Calculated properties

r2SCAN+U shifted to the HSE06 gap predicts that Ca$_2$TiNbO$_6$ (P2$_1$/m) has a refractive index at 589 nm in a direction 25° from the a axis of 2.26, an index of refraction for b-polarized light (589 nm) of 1.99 and an index of refraction at 589 nm for light polarized 26° from the c-axis of 2.96.
r2SCAN shifted to the HSE06 gap gives KNa$_2$HfF$_8$ (P2/m) an index of refraction at 589 nm for light polarized 6° from the c-axis of 1.38, an index of refraction for b-polarized light (589 nm) of 1.39 and an index of refraction at 589 nm approximately perpendicular to the bc-plane of 1.58.
r2SCAN+rVV10 shifted to the HSE06 gap gives Rb$_5$CuAs$_2$ (P6$_3$/mmc) an index of refraction at 589 nm for light polarized perpendicular to the c-axis of 2.74 and an index of refraction for c-polarized light (589 nm) of 4.02.
r2SCAN+rVV10 shifted to the HSE06 gap predicts that Rb$_2$YbMgSb$_2$ (P$\bar{4}$m2) has an index of refraction at 589 nm for light polarized perpendicular to the c-axis of 2.87 and an index of refraction for c-polarized light (589 nm) of 2.72.
r2SCAN shifted to the HSE06 gap + spin-orbit coupling gives K$_5$U$_2$O$_4$F$_9$ (C2/c) a refractive index at 589 nm in a direction 22° from the a axis of 1.52, an index of refraction at 589 nm for light polarized 33° from the c-axis of 1.55 and an index of refraction for b-polarized light (589 nm) of 1.63. As measured, K5U2O4F9 (phase not stated) has a refractive index of 1.536 (at 589 nm, greatest principal value).
r²SCAN gives Rb$_2$Al$_2$PbSn (P4mm) a n at 589 nm of 4.469, a n at 193 nm of 0.338 and an Im(ñ) at 193 nm of 1.555.
r2SCAN+rVV10 shifted to the HSE06 gap gives C$_{10}$H$_8$ClNO (P$\bar{1}$) a principal refractive index at 589 nm (18° from b) of 1.58, a refractive index at 589 nm in a direction 21° from the a axis of 1.98 and an index of refraction at 589 nm for light polarized 32° from the c-axis of 2.30.
r2SCAN+rVV10 shifted to the HSE06 gap predicts that C$_8$H$_{10}$Cu$_2$F$_4$N$_4$O$_2$ (P2$_1$/c) has an index of refraction for b-polarized light (589 nm) of 1.58, a refractive index at 589 nm in a direction 10° from the a axis of 1.80 and an index of refraction at 589 nm for light polarized 37° from the c-axis of 1.87.
r2SCAN shifted to the HSE06 gap gives BaRh$_2$O$_4$ (Pmmn) an index of refraction for a-polarized light (589 nm) of 2.50, an index of refraction for b-polarized light (589 nm) of 2.26 and an index of refraction for c-polarized light (589 nm) of 2.51.
r2SCAN shifted to the HSE06 gap predicts that SrTaO2N (Cc) has a refractive index n at 589 nm for polarisation normal to (100) of 2.28, an index of refraction for b-polarized light (589 nm) of 2.55 and an index of refraction for c-polarized light (589 nm) of 2.79.
r2SCAN shifted to the HSE06 gap predicts that CsAlTiO$_4$ (Imm2) has an index of refraction for a-polarized light (589 nm) of 1.71, an index of refraction for b-polarized light (589 nm) of 1.70 and an index of refraction for c-polarized light (589 nm) of 1.73. As measured, CsAlTiO4 (alloy, Imma) has a refractive index of 1.727 (at 589 nm, greatest principal value, immersion).
r2SCAN+rVV10 shifted to the HSE06 gap predicts that TlPb$_2$LaS$_4$ (P2/m) has an index of refraction at 589 nm approximately perpendicular to the bc-plane of 3.49, an index of refraction for b-polarized light (589 nm) of 3.52 and an index of refraction at 589 nm for light polarized 7° from the c-axis of 3.60.